| Compound | Symmetry | System | lab value | Functional | Remark | Result |
|---|---|---|---|---|---|---|
| Ti4IrAu | P4/mmm, tetragonal | - | - | HSE06 | - | wavenumber of the lowest-lying optical phonon at the Brillouin zone centre (negative if imaginary) 74.17 cm-1 |
| MgV6P4 | P-6m2, hexagonal | - | - | r2SCAN + SOC | - | MAE per unit volume 0.081 MJ/m³; E_MAE 0.013 meV per magnetic atom; spin magnetisation 0.13 T |
| CrSO4 | Cmcm | - | - | r2SCAN+U | - | m_h* along a 1.3 m₀; effective mass of holes in the c direction 28 m₀ |
| Sr2Nb2O7 | Cmc21 | -4.5% biaxial strain in the (001) plane | - | PET-OMAD-S (machine-learned potential) | - | elastic strain energy 28.94 meV atom⁻¹; mean in-plane normal stress in the tension-positive convention -7.499 GPa |
| Cs3Cd2PuBr9 | P-3m1, trigonal | - | - | r2SCAN+rVV10 | - | formation enthalpy -1.64 eV/atom |
| ScI3 | R-3 | -1.5% biaxial strain in the (0001) plane | - | r2SCAN+D3(BJ) | without LO-TO splitting | highest Γ-point phonon frequency 262 cm-1 |
| Li2PdO2 | Immm | interstitial Pd | - | HSE06 | - | trap level E_t − E_v (0/−) 2.43 eV; trap depth E_c − E_t (0/−) 0.77 eV |
| CeCuGa3 | I4mm | - | - | r2SCAN | - | unscreened plasma energy of the conduction electrons 3.78 eV; lowest of the three principal unscreened plasma energies 3.20 eV; lowest plasmon frequency 13.75 eV; −ε′/ε″ (633 nm) 0.07; solar absorptance α_s (opaque) 40 %; VLT (10 nm film) 20 % |
| K2NaPO4 | I-4 | - | - | r2SCAN | - | effective hole mass parallel to the ab plane 9.6 m₀ |
| Cd7ZnTe8 | F-43m, cubic | hole carriers | - | r2SCAN + SOC | The undoped crystal's own electrons and holes change the coefficient by 10 μV/K or more up to 10¹⁸ per cm³ at 900 K, and the second set's often at heavier doping and lower temperature too. Those values hang on the gap, and on giving electrons and holes the same relaxation time. r2SCAN usually makes a gap too narrow. HSE06 gives these bands a gap of 1.32 eV | (PF/τ)_max (300 K) 5.9 ×10¹⁰ W/(m K² s); (PF/τ)_max (600 K) 16 ×10¹⁰ W/(m K² s); (PF/τ)_max (900 K) 28 ×10¹⁰ W/(m K² s) |
| Ti5V7 | P-3m1, trigonal | - | - | r2SCAN | - | computed band gap 0.00 eV |
| BaNiZrS3 | Cmcm, orthorhombic | (0 0 1) facet, terminated by half a layer of BaNiS over S | - | r2SCAN | - | mean in-plane tensile surface stress 0.1 N/m |
| Ba2Au4ZnSi3 | P-4m2, tetragonal | - | - | r2SCAN | - | ρλ figure of merit along the worst transport axis 25.4 ×10⁻¹⁶ Ω m² |
| C6H12Li2O12S2 | P-1, triclinic | - | - | r2SCAN+rVV10 shifted to the HSE06 gap | - | long-wavelength refractive index 1.69; optical dielectric constant 2.85; 589 nm refractive index 1.72; static electronic birefringence 0.230; Δn at 589 nm 0.261; Abbe's number 27 |
| SrIr12B6 | R-3m | 193Ir Mössbauer spectrum | - | r2SCAN | - | average Mössbauer isomer shift (IS) referenced to iridium metal -0.34 mm/s |
| Ca2MgAu2 | Immm, orthorhombic | - | - | LDA | doubtful: it includes the strain energy of another functional's geometry | formation enthalpy -0.70 eV/atom |
| Ca2FeNi3As4 | P-4m2 | - | - | r2SCAN | - | incompressibility 102 GPa |
| Zr2Pd9Sn | P4/mmm, tetragonal | - | - | r2SCAN | - | ρλ figure of merit along the worst transport axis 112 ×10⁻¹⁶ Ω m² |
| Hf0.63Zr0.37Se2 | P-3m1 | random alloy | - | HSE06 | - | computed SOC-corrected band gap 0.90 eV; computed minimum direct band gap over the sampled k-points 2.04 eV; computed bandgap bowing coefficient b 0.09 eV |
| GdPt2Si2 | P4/nmm, tetragonal | - | - | r2SCAN | - | average on-site harmonic force constant for gadolinium 99 N/m; average on-site harmonic force constant for platinum 163 N/m; average on-site harmonic force constant for silicon 161 N/m |
| InN | - | - | - | r2SCAN | - | heat capacity per unit mass at 300 K 0.304 kJ/(kg K) |
| V8Mn2Fe | C2/m, monoclinic | - | - | r2SCAN + SOC | - | MAE per unit volume 0.086 MJ/m³; E_MAE 0.011 meV per magnetic atom |
| Zr2NiBi | P21/m | - | - | r2SCAN | - | atomic volume 20.9 Å^3/atom |
| Ga2S3 | Imm2, orthorhombic | ε_biax = -0.5% in the (001) plane | unstrained Ga2S3 (monoclinic, Cc): band gap 3.05 eV (single crystal, 300 K, thermoreflectance) | evGW0@r2SCAN | - | computed direct band gap 3.371 eV |